Calculated properties

rock-salt magnesium sulfide (Fm-3m) by DFT-PBE => volume 17.9 A^3/atom; vs experimental value: volume 17.61 Å³/atom (diffraction)
Sr5Al (C2/m) by DFT-r2SCAN => volume 47.6 A^3/atom
KTaW6Si6N18 (C2/m) by DFT-r2SCAN => volume 11.7 A^3/atom
ZnAl4ON4 (Cmc21) by DFT-r2SCAN => volume 10.6 A^3/atom
ZrIrAl5 (P4/mmm) by DFT-r2SCAN => volume 17.0 A^3/atom
KNi2Se2 (I4/mmm), external pressure of 4 GPa by DFT-PBEsol => volume 17.8 A^3/atom; vs experimental value: KNi2Se2 (I4/mmm) at ambient pressure: volume 20.49 Å³/atom (300 K, diffraction)
Ba2SnO4 (P4/mmm) by DFT-r2SCAN => volume 16.4 A^3/atom; vs experimental value: Ba2SnO4 (I4/mmm): volume 16.17 Å³/atom (diffraction)
GaSi3 (P3) by DFT-r2SCAN => volume 20.4 A^3/atom
Pb2RuIrO7 (Imma) by DFT-r2SCAN => volume 12.4 A^3/atom
Pt2P (Cmc21) by DFT-r2SCAN => volume 15.4 A^3/atom
Zr2W3Si (P63/mmc) by DFT-r2SCAN => volume 17.7 A^3/atom
Sr2Ca3Sb4 (P21/c) by r2SCAN+rVV10 => volume 31.8 A^3/atom
TaSbRh6 (P4/mmm), uniaxially strained by -2.4% along [110] by MACE-MPA-0 (machine-learned potential) => volume 14.9 A^3/atom
HfMn2As2 (I4/mmm) by PET-OMat-S (machine-learned potential) => volume 15.0 A^3/atom
CuIn3Sb2Te2 (P-4m2) by HSE06+D3 => volume 31.2 A^3/atom
TlMnCr2O8 (C2/m) by r2SCAN+U => volume 15.7 A^3/atom
rock-salt scandium monoselenide, +1% biaxial strain parallel to (001) by DFT-r2SCAN => volume 20.7 A^3/atom; vs experimental value: unstrained ScSe (Fm-3m): volume 20.09 Å³/atom (diffraction)
Zr6AsS2 (Pnnm) by DFT-r2SCAN => volume 19.2 A^3/atom
half-Heusler lithium zinc nitride by DFT-r2SCAN => volume 9.6 A^3/atom; vs experimental value: volume 9.67 Å³/atom (diffraction)
Al3NAs2 (I-4m2), uniaxially strained by +1.5% along [110] by DFT-r2SCAN => volume 17.8 A^3/atom
TiNi4H (P4/m) by DFT-r2SCAN => volume 9.7 A^3/atom
Sr2AuSi2 (C2/m) by DFT-r2SCAN => volume 25.7 A^3/atom
LaCo6Sn6 (P6/mmm) by DFT-r2SCAN => volume 17.4 A^3/atom
Zr4SnN2S (P-6m2) by DFT-r2SCAN => volume 16.2 A^3/atom
FePtNi14 (Amm2) by MACE-MPA-0 (machine-learned potential) => volume 11.3 A^3/atom
La4Zn3In (R-3m) by DFT-r2SCAN => volume 27.7 A^3/atom
KYS2 (P-3m1) by DFT-PBEsol (remark: doubtful: it relaxed to a cell whose proportions differ from the given one's by over 8%) => volume 25.4 A^3/atom; vs experimental value: KYS2 (R-3m): volume 25.54 Å³/atom (293 K, diffraction)
AuGeSb (P213) by r2SCAN+D4 => volume 22.0 A^3/atom
Ca2GdIr (Cmcm) by DFT-r2SCAN => volume 29.6 A^3/atom
Pd5GaP (P4/mmm) by DFT-r2SCAN => volume 14.8 A^3/atom
Ti3Nb2Mo2 (C2/m) by DFT-r2SCAN => volume 16.7 A^3/atom
Nb5In3 (Cmmm) by DFT-HSE06 => volume 18.9 A^3/atom